CaSnF6 (space group R-3, rhombohedral), O replacing F; r2SCAN with HSE06 band edges; ZPL position for hole capture by a center of charge -1: 5.00 eV; relaxation energy for hole capture in charge state -1: 1.66 eV; mean phonon energy E_ph for capture of a hole by the -1 charge state: 49 meV; lower limit of the Huang-Rhys parameter for hole capture at q = -1: 34.1; classical barrier height E_b for nonradiative h⁺ capture at q = -1: 1.67 eV; peak emission energy E_em for hole capture at charge -1 (if radiative): 3.34 eV
B33 ZrNi (space group Cmcm, orthorhombic); vdW-DF3-opt2; enthalpy of formation: -0.51 eV per atom; vs expt.: formation enthalpy = -101 kJ/mol (298 K, direct synthesis calorimetry)
Pb3ZrTi2O9 (space group Pmm2, orthorhombic), Pb on the Zr site, under the most favorable growth conditions for the defect; r2SCAN with HSE06 band edges; defect formation energy ΔH_D,q (q = +2, E_F = E_V): 1.77 eV; defect formation energy ΔH_D,q (q = -1, E_F = E_V): 3.23 eV; defect formation energy ΔH_D,q (q = -2, E_F = E_V): 4.71 eV
Ta3Ti3Ge2Si (space group P-62m, hexagonal); r2SCAN (remark: doubtful); ρ_ab (phonon-limited, 300 K): 111.9 uOhm cm; 300 K lattice-scattering resistivity along c: 153.2 uOhm cm; electron-phonon coupling constant λ: 0.418; mean free path of electrons at 300 K: 2.511 nm
In2NbVO8 (space group C2/m, monoclinic), periodic 2/2 multilayer; LAK; hole effective mass m_h* harmonically averaged over directions: 1.762 m0
ZnBeSi2N4 (space group I-4, tetragonal); a hybrid's calculation of manganese's light (HSE06 ΔSCF on r2SCAN+U's structure, scaled to measurement); emission energy E_em of Mn²⁺: 1.952 eV
BaLaAgS3 (space group C2/m, monoclinic); r2SCAN+rVV10; b-axis hole effective mass: 0.47 m0; effective hole mass along the crystallographic c axis: 0.76 m0; m_h* (⊥ bc plane): 45 m0
GaAlSe2 (space group I4/mcm, tetragonal); r2SCAN shifted to the HSE06 gap; calculated onset energy in excess of the band gap E_g: 1.10 eV; direct absorption onset at α = 10 μm⁻¹: 2.47 eV; absorption coefficient at 589 nm from direct transitions: 2.5 per μm; ideal solar conversion efficiency of a 0.5 micron thick PV cell without phonon-assisted absorption: 6.9 %